formula	symmetry	case	method	theoretical minimum vertical band gap [eV]	experimental value
TiSiC2	P-4m2	-2.4% biaxial strain in the (110) plane	LDA	0.383	-
α-GeTe	R3m	(0001) biaxial strain, ε_∥ = +1.5%, ε_⊥ = 0	PBE	0.800	-
tetragonal K2HgO2	I4/mmm	-	r2SCAN	2.577	-
B3 AlP	-	+1.5% isotropic strain within the (001) plane	GW (G₀W₀@PBE)	3.973	unstrained AlP (cubic, F-43m): smallest direct gap 3.6 eV (4.2 K, at Γ point)
cubic perovskite RbZnF3	-	-	HSE06@PBE	7.504	-
orthorhombic GeSiO4(110)	C2221	15.2 Å thick film	HSE06@PBE	5.866	-
2H-GaAs(10-10)	-	13.8 Å thick film	PBE	0.824	bulk GaAs (zincblende, F-43m): band gap 1.42 eV (300 K, spectroscopic ellipsometry)
hexagonal YAuO2	P63/mmc	at the lattice parameters of YAgO2	GLLB-SC	4.650	-
monoclinic SnPtS4	C2/m	-1.5% strain applied along the [001] axis	PBE+D3(BJ)	1.496	-
KTaO3	Pm-3m	+1.5% biaxial strain in the (001) plane, other dimensions held	WC	2.676	unstrained KTaO3 (Pm-3m): smallest direct gap 4.35 eV (single crystal, spectroscopic ellipsometry)
monoclinic Ge2STe	Cm	+2.4% strain along the [100] axis, no transverse cell relaxation	TPSS	0.840	-
orthorhombic CaTi2O5	Pmmn	at 15 gigapascals	HSE06	3.618	-
orthorhombic Pb3HfTi2O9	Cmmm	at 8 gigapascals	HSEsol	3.233	-
BN	F-43m	+1% biaxial strain in the (001) plane	BLYP	8.574	BN (hexagonal (layered), P63/mmc): smallest direct gap 6.42 eV (film, 300 K, photocurrent excitation spectroscopy)
Al2PSb	R3m	-1.6% biaxial strain in the (0001) plane	PBE	0.479	-
trigonal LuYO3	P3m1	at the lattice parameters of LaYO3	SCAN	4.046	-
tetragonal CsLiZnF4	P4/mmm	-	PBE+D3	5.040	-
wurtzite MgTe	-	-	HSE06@PBE	3.285	band gap 3.49 eV (β, wurtzite, direct)
LiH	Fm-3m	at 5 GPa	LDA	2.419	-
NaN3	R-3m	+1.6% biaxial strain in the (0001) plane, other dimensions held	HSE06@PBE	5.791	-
AlTaO4	C2/m	(110) surface, 7.2 Å film	HSE06@PBE	5.923	-
hexagonal ZnS	-	at 5 gigapascals	PBE+D3	2.525	ZnS (2H, P63mc) at ambient pressure: band gap 3.91 eV (2 K, gap at Gamma)
ZrS2	P63/mmc	-	vdW-DF	1.015	-
trigonal HfSSe	P-3m1	-	LDA (VWN)	1.369	-
K2Te	Fm-3m	-	GW (G₀W₀@LDA)	3.676	-
zinc-blende CdTe	F-43m	(001) biaxial strain, ε_∥ = +3.6%, ε_⊥ = 0	GW (G₀W₀@PBE)	1.060	unstrained CdTe (β, F-43m): band gap 1.44 eV (300 K)
3C-SiC	F-43m	at 3 gigapascals	HSE06@PBE	5.789	SiC (3C, F-43m) at ambient pressure: smallest direct gap 6.0 eV (298 K)
tetragonal ScAlN2	P-4m2	at the lattice parameters of GaAlN2	SCAN	3.317	-
In2GaP2As	I-4m2	-	HSE06	1.276	-
macedonite (PbTiO3)	-	-	HSE06	3.747	-
trigonal InGaAlAs3(11-20)	P3m1	8.2 Å thick film	PBE	1.386	-
orthorhombic Nb2O5	Pmmn	+2.25% isotropic strain within the (010) plane	r2SCAN	3.444	unstrained Nb2O5 (orthorhombic, Pbam): band gap 3.5 eV